DFT results

Formula  Space group  Case  Theory  Remark  Result  measured
C₄H₁₄Br₄N₂Sn  P2₁/c  -  r2SCAN+rVV10  -  energy above the convex hull 106 meV/atom; cohesive energy of the solid 3.66 eV/atom; crystallographic density D_x 2.81 g/cm^3; spin-orbit-corrected formation energy per atom -0.358 eV/atom  -
monolayer MoSSe (Se side down) on a Nb₂CS₂ electrode  -  -  r2SCAN+rVV10  -  unrelaxed interfacial cleavage energy 0.375 J/m2; height of the monolayer above the substrate surface 3.198 Å; contact work function 5.783 eV; vacuum-level shift ΔE_vac upon sheet adsorption 0.316 eV  -
rhombohedral TaBiBa₂O₆  -  under 6 GPa  evGW0@PBEsol  -  calculated lowest direct bandgap 3.594 eV; median photon energy of the optical transitions 8.422 eV  TaBiBa2O6 (R-3): band gap 3.2 eV (film, 40 nm, optical absorption)
Ba2BiSbO6  C2/m  F on O's site, site 8j at 0.03 0.27 0.3  r2SCAN with HSE06 band edges  -  trap level E_t − E_v (+/−) 2.45 eV  -
ferroelectric orthorhombic hafnium(IV) oxide  -  Y substitutional on Hf adjacent to a Sc substitutional on Hf (Y_Hf–Sc_Hf)  HSE06  the host may rearrange around Sc_Hf–Y_Hf(+1); a lower state of Sc_Hf–Y_Hf(+1) may be missing; shallow levels aren't counted  highest stable charge state q_max 1 e  -
Cs2Ag2ZrS3Se  P1  -  MACE-MPA-0 (machine-learned potential)  -  wavenumber of the lowest-lying optical phonon at the Brillouin zone centre (negative if imaginary) 27.88 cm^-1  -
SrNi₃C₄O₁₂  R32  -  r2SCAN+U  -  ab-plane effective electron mass 6.5 m₀; electron effective mass m_e* along the c direction 18 m₀  -
MgCeSbN  P4/nmm  -  r²SCAN  -  m*_DOS (electrons) 10 m₀; electron effective density of states (Nc) at 300 K 8.3e+20 per cm³; CB1–CB2 separation 0.00 eV; m_h 0.47 m₀; m_dh* 1.9 m₀; effective density of states in the valence band at 300 K 6.5e+19 per cm³  -
NiZn₂SeO₆  R3  (0001) face  r2SCAN+U  -  E_surf 0.6 J/m2  -
Ga₂ZnAuSc₄  R3̄m  -  r²SCAN  -  4s orbital population per Ga atom (occupied states) 1.3; centre of gravity of the occupied Ga 4s states with respect to the Fermi energy -6.69 eV; 4p orbital population per Ga atom (occupied states) 2.9; centre of gravity of the occupied Ga 4p states with respect to the Fermi energy -2.44 eV  -
C₁₃H₁₁N₃O₇  P2₁  -  r2SCAN+rVV10  -  average Bader charge of C 0.25 e; average Bader charge of H 0.27 e; average Bader charge of O -0.81 e; average Bader charge of N -0.15 e  -
Ti₃B₄  Immm  (010) face, t_film = 8.1 Å  r2SCAN+rVV10  -  mean density of states in a window of roughly ±0.2 eV centred on E_F 0.589 states/eV per atom  -
Au₃Cu₂Pd₄  C2/m  -  r²SCAN  -  nearest-neighbour Pd–Cu distance 2.68 Å; nearest-neighbour Cu–Au distance 2.71 Å  -
Tl₄SeI₂  Pbam  -  r2SCAN+rVV10  -  K_0 16 GPa  -
PbCuTb  P6₃mc  holes in the valence band  r2SCAN+SOC  The undoped crystal's own electrons and holes change the coefficient by 10 μV/K or more up to 10²⁰ per cm³ at 300 K, up to 10²⁰ at 600 K and up to 10²¹ at 900 K, and the second set's often at heavier doping and lower temperature too. Those values, of which some even have their sign reversed, hang on the overlap, and on giving electrons and holes the same relaxation time. r2SCAN can close a real gap. In the DFT code and without spin-orbit coupling, HSE06 gives these bands no gap  maximum PF/τ at 300 K 0.18 ×10¹⁰ W/(m K² s); maximum PF/τ at 600 K 0.93 ×10¹⁰ W/(m K² s); maximum PF/τ at 900 K 1.4 ×10¹⁰ W/(m K² s)  -
Co₄HfSc  F4̄3m  -  r2SCAN+SOC  -  orbital moment μ_L of Sc for spins parallel to the a axis -0.014 μ_B; orbital moment μ_L of Hf for spins parallel to the a axis -0.022 μ_B; orbital moment μ_L of Co for spins parallel to the a axis 0.075 μ_B  -